Calculated properties

tetragonal Li3UO4 (I4/mmm, tetragonal) by r²SCAN -> largest on-site spin moment 1.088 Bohr magnetons
SrSiO3 (Pm-3m), Ir substituting for Si, 1 in 8 by GGA-PBEsol (remark: doubtful: differences from other cells or methods may come from unequal k-meshes, smearings or other settings) -> largest on-site spin moment 0.419 Bohr magnetons
tetragonal MnNb2O6 (P42/mnm, tetragonal), at the lattice parameters of CuNb2O6 by GGA-PBEsol -> largest on-site spin moment 3.957 Bohr magnetons
triclinic C32H22CuN8O4S4 (P1, triclinic), under 4 GPa pressure by r2SCAN+D3(BJ) -> largest on-site spin moment 0.354 Bohr magnetons
monoclinic Mg2VO3 (C2/m, monoclinic) by r²SCAN -> largest on-site spin moment 2.146 Bohr magnetons
trigonal Mg3Mn3Se4Te2 (P3m1, trigonal) by PBEsol+SOC (remark: not the ground state) -> largest on-site spin moment 4.331 Bohr magnetons, highest atom-resolved orbital moment m_L in absolute value 0.033 Bohr magnetons
AgCuAsO4 (I-4) by r2SCAN+D4 -> largest on-site spin moment 0.638 Bohr magnetons
monoclinic RbCrF3 (C2/m, monoclinic) by r²SCAN -> largest on-site spin moment 3.751 Bohr magnetons
monoclinic MgVO2 (C2/m, monoclinic), -1% [100] uniaxial strain by AM05+SOC -> largest on-site spin moment 2.201 Bohr magnetons, highest atom-resolved orbital moment m_L in absolute value 0.031 Bohr magnetons
Mg2CrCo3S8 (R-3m) by r2SCAN+rVV10 (remark: not the ground state) -> largest on-site spin moment 2.802 Bohr magnetons
monoclinic Ca2CrTaO6 (C2/m, monoclinic) by N12 (remark: not the ground state) -> largest on-site spin moment 2.663 Bohr magnetons
BaCaRuInO6 (F-43m), on the lattice of BaCaRuAlO6 by GGA-PBEsol -> largest on-site spin moment 1.538 Bohr magnetons
tetragonal SrCrO2 (P4/mmm, tetragonal), at the lattice parameters of SrCuO2 by HSE -> largest on-site spin moment 3.470 Bohr magnetons
orthorhombic CrB2 (Cmmm, orthorhombic), up-down-up-down spin configuration by PBEsol+SOC -> largest on-site spin moment 1.152 Bohr magnetons, highest atom-resolved orbital moment m_L in absolute value 0.021 Bohr magnetons, E − E(FM start) -26.11 meV per Cr atom; vs lab value: CrB2 (P6/mmm): ordered moment = 0.5 μB (for Cr, in a cycloidal order, by neutron scattering, on a very thin sample)
orthorhombic Mg3VO4 (Cmmm, orthorhombic) by HISS (remark: not the ground state) -> largest on-site spin moment 2.431 Bohr magnetons
monoclinic CrTi2Te4 (C2/m, monoclinic) by HSE (remark: doubtful) -> largest on-site spin moment 3.523 Bohr magnetons
tetragonal CsK2RhO2 (I4/mmm, tetragonal), (001) in-plane biaxial strain of +3% by SCAN+rVV10 -> largest on-site spin moment 1.384 Bohr magnetons
tetragonal ErPS4 (I41/amd, tetragonal) by HSE -> largest on-site spin moment 2.832 Bohr magnetons
rhombohedral HoCsSe2 (R-3m, rhombohedral) by PBEsol+SOC -> largest on-site spin moment 3.607 Bohr magnetons, highest atom-resolved orbital moment m_L in absolute value 3.395 Bohr magnetons
orthorhombic CrMnO4 (Cmcm, orthorhombic) by r2SCAN0 (remark: not the ground state) -> largest on-site spin moment 4.412 Bohr magnetons
C20H16Br4FeS8Se8 (P-1) by HSE06+D3(BJ) -> largest on-site spin moment 4.001 Bohr magnetons
monoclinic InFeGaF6 (C2, monoclinic) by HSE -> largest on-site spin moment 3.636 Bohr magnetons
hexagonal PuH3 (P63/mmc, hexagonal) by LDA+U -> largest on-site spin moment 4.027 Bohr magnetons
tetragonal MnTe (I-4m2, tetragonal) by r2SCAN-L -> largest on-site spin moment 4.269 Bohr magnetons; vs lab value: MnTe (NiAs type, P63/mmc): ordered moment = 5 μB (for Mn)